DFT results

Zn2Ga2Al3 [P-1] | r2SCAN | 3p orbital population per Al atom (occupied states): 2.3 | occupied Al 3p band center relative to the Fermi level: -4.43 eV
orthorhombic perovskite CuO3Se, 300 K | r2SCAN | frequency at 50% cumulative lattice thermal conductivity: 59 1/cm | frequency at 90% cumulative lattice thermal conductivity: 161 1/cm
PtCuAg2 [P4mm] | r2SCAN | free-carrier plasma frequency: 6.94 eV | root-mean-square Fermi velocity: 9.40 ×10⁵ m/s | resistivity–mean free path product (ρλ): 9.83 ×10⁻¹⁶ Ω m² | minimum plasma frequency: 6.49 eV | Drude plasma energy (maximum over directions): 7.15 eV | ρλ product along the best axis: 8.87 ×10⁻¹⁶ Ω m²
ordered CaTe0.8Se0.2 [Immm, No. 71], holes | HSE06+SOC | maximum power factor per unit relaxation time (PF/τ) at room temperature: 4.2 ×10¹⁰ W/(m K² s) | maximum power factor per unit relaxation time (PF/τ) at 600 K: 12 ×10¹⁰ W/(m K² s) | maximum power factor per unit relaxation time (PF/τ) at 900 K: 20 ×10¹⁰ W/(m K² s)
CrF6Sr [R-3, No. 148] | HSE06 | computed band gap E_g: 3.22 eV
Au3Ba2MgSb4 [P-4m2, No. 115] | r2SCAN+rVV10 | Fermi-level DOS projected onto Ba 5d orbitals (per eV per Ba atom): 0.080 | Fermi-level DOS projected onto Au 5d orbitals (per eV per Au atom): 0.050 | Fermi-level DOS projected onto Sb 5s orbitals (per eV per Sb atom): 0.025 | Fermi-level DOS projected onto Sb 5p orbitals (per eV per Sb atom): 0.19
MnZrSnO6 [P42nm], at 300 K | r2SCAN+U | third-order force as a percentage of the second-order force for classical thermal displacements: 13 | four-phonon scattering as a percentage of all scattering of heat-carrying phonons: 3 | percentage of lattice thermal conductivity from wave-like tunnelling: 3
isoferroplatinum (FePt3) | PBEsol (remark: not the ground state) | mean atomic volume: 14.4 Å³/atom; vs measured: volume = 14.42 Å³/atom (diffraction)
Ca2Al3O6F [P-1] | r2SCAN | ΔE_hull: 10 meV atom⁻¹ | E_coh: 6.17 eV atom⁻¹ | density ρ: 3.05 g/cm^3
Ga6La2Ni [Fm-3m, No. 225] | LDA (remark: doubtful: it includes the strain energy of another functional's geometry) | formation energy: -0.59 eV atom⁻¹
As2Hf3 [Pnma, No. 62] | r2SCAN | density ρ: 11.80 g/cm^3 | E_compound − E_competing phases: -14 meV atom⁻¹ | E_coh: 6.04 eV atom⁻¹ | electronic density of states at the Fermi level N(E_F): 0.42 per eV per atom
La3Ag4Si4 [Immm] | r2SCAN | N(E_F): 0.28 per eV per atom
A-type Y2O3 [P-3m1], +2.4% biaxial strain in the (0001) plane, other dimensions held | r2SCAN | lowest zone-center optical phonon frequency (negative if imaginary): 133.4 1/cm | ε_∞ (isotropic average): 4.106 | zero-frequency electronic refractive index (directional average): 2.026 | n_e − n_o: -0.037; vs measured: unstrained Y2O3 (Ia-3): electronic permittivity = 3.7 (from n squared), refractive index = 1.92 (average index)
film of MgAl2O4(100) on CoAl2O4(100), lattice match 2 | r2SCAN+rVV10 | minimum distance across the interface d_min: 1.91 angstrom
Al2AuPd9 [P4/mmm, No. 123] | r2SCAN | L* (CIELAB colour): 83 | CIELAB a*: -1 | b* value: 6 | C*_ab: 6
Rb2W3O9(TeO3) [P31c], at 300 K | r2SCAN | third-order force as a percentage of the second-order force for classical thermal displacements: 15 | four-phonon scattering as a percentage of all scattering of heat-carrying phonons: 20 | percentage of lattice thermal conductivity from wave-like tunnelling: 31